Simulation summary

[DFT (r2SCAN)] LaY (space group P63/mmc): volumetric mass density = 5.44 g/cm³
[DFT (PBEsol)] LaPd2Si2 (space group I4/mmm): net magnetic moment μ = 0.00 μ_B/atom
[DFT (r2SCAN)] TiTa2Al (space group P4/mmm), at the lattice parameters of TiW2Al: basal-plane resistivity scaling figure of merit (ρ0λ) = 9.051 10⁻¹⁶ Ω m², out-of-plane (c-axis) ρλ product = 7.389 10⁻¹⁶ Ω m²
[DFT (r2SCAN)] YNiPdSn (space group F-43m): G = 11 GPa, Young's modulus = 32 GPa
[isotropic Eliashberg theory in PBEsol] LuZrGe (space group I4/mmm): isotropic Migdal–Eliashberg critical temperature = 2.7 K
[DFT (PBEsol)] CdHgTe2 (space group P3m1): c44 = 11.08 GPa, Poisson's ratio νH in the Hill approximation = 0.356, polycrystalline P-wave velocity = 2.951 km s⁻¹, transverse acoustic velocity vT in polycrystalline form = 1.396 km s⁻¹, θD^el = 143.5 K
[r2SCAN+U] Bi2Fe4O9 (space group Pbam): G = 45.2 GPa, Young's modulus = 116 GPa
[DFT (r2SCAN)] Ni3Si (space group Fm-3m): volumetric mass density = 8.09 g/cm³, E_hull (compound itself excluded from the hull) = 82 meV/atom, atomization energy per atom = 5.01 eV atom⁻¹, DOS(EF) = 0.63 per eV per atom; vs lab value: Ni3Si (cubic, Pm-3m): density = 7.9 g/cm³
[hybrid DFT (HSE06)] Ca(OH)2 (space group R-3m): computed smallest direct gap = 5.90 eV
[DFT (r2SCAN)] Zr5Ir8Pt2Cu5 (space group P4/m): volumetric mass density = 14.82 g/cm³, atomization energy per atom = 6.48 eV atom⁻¹, DOS(EF) = 0.39 per eV per atom
[DFT (r2SCAN)] Be (space group P63/mmc), P = 10 GPa (remark: doubtful): ρph(300 K) in the ab plane = 2.299 μΩ·cm; vs lab value: Be (P63/mmc) at ambient pressure: resistivity = 3.21 μΩ cm (in the basal plane, 293 K, critical evaluation of published data)
[DFT (r2SCAN)] K4ZnAs2 (space group R-3m), P = 0.5 GPa (remark: doubtful): directionally averaged hole effective mass (harmonic mean) = 2.320 m₀
[DFT (r2SCAN)] Li3Si (space group P63/mmc): volumetric mass density = 1.32 g/cm³, E_hull (compound itself excluded from the hull) = 138 meV/atom, atomization energy per atom = 2.48 eV atom⁻¹, DOS(EF) = 0.38 per eV per atom
[DFT (PBE)] B2 MgLa (space group Pm-3m), -2% uniaxial strain along [001]: D(E) averaged from about 0.2 eV below to about 0.2 eV above EF = 0.983 states/eV per atom, mean Fermi speed = 3.702 10⁵ m/s, strain energy per atom = 1.163 meV/atom, axial stress under uniaxial loading (tensile positive) = -0.654 GPa
[DFT (r2SCAN)] Ba5In5Pb (space group P-6m2): formation energy = -0.63 eV atom⁻¹
[DFT (r2SCAN)] La2YMn3P3O3 (space group Cmme): volumetric mass density = 5.29 g/cm³, E_hull (compound itself excluded from the hull) = 6 meV/atom, atomization energy per atom = 5.58 eV atom⁻¹
[DFT (r2SCAN)] RhAl3 (space group Pm-3m): D(E) averaged from about 0.2 eV below to about 0.2 eV above EF = 0.280 states/eV per atom, G_VRH = 61.10 GPa, VRH-averaged elastic modulus E = 161.8 GPa, c11 = 225.7 GPa, c12 = 116.3 GPa, c44 = 65.77 GPa
[DFT (r2SCAN)] CsCdNbTe4 (space group I-4): volumetric mass density = 4.94 g/cm³, E_hull (compound itself excluded from the hull) = 48 meV/atom, atomization energy per atom = 3.15 eV atom⁻¹
[PBE+D3(BJ)] HfSnS2Se2 (space group Pm): formation energy = -0.93 eV atom⁻¹
[DFT (r2SCAN)] NaCuFeF6 (space group C2): max. atomic moment = 3.96 μB, saturation magnetic polarisation Js = 0.40 T
[r2SCAN+rVV10] FeOHCl2 (space group P1): volumetric mass density = 2.89 g/cm³, E_hull (compound itself excluded from the hull) = 34 meV/atom, atomization energy per atom = 3.74 eV atom⁻¹
[PBEsol, fully quasi-harmonic] Ta2NbN3 (space group P-62m): PBEsol orientation-averaged coefficient of linear thermal expansion α at room temperature in the full quasiharmonic approximation = 4.3 ×10⁻⁶ K⁻¹
[DFT (r2SCAN)] RbIO3 (space group R3m): volume = 18.7 Å^3/atom; vs lab value: RbIO3 (Pm-3m): volume = 18.47 Å³/atom (diffraction)
[DFT (r2SCAN)] NaGaH2 (space group Cmcm): net magnetic moment μ = 0.00 μ_B/atom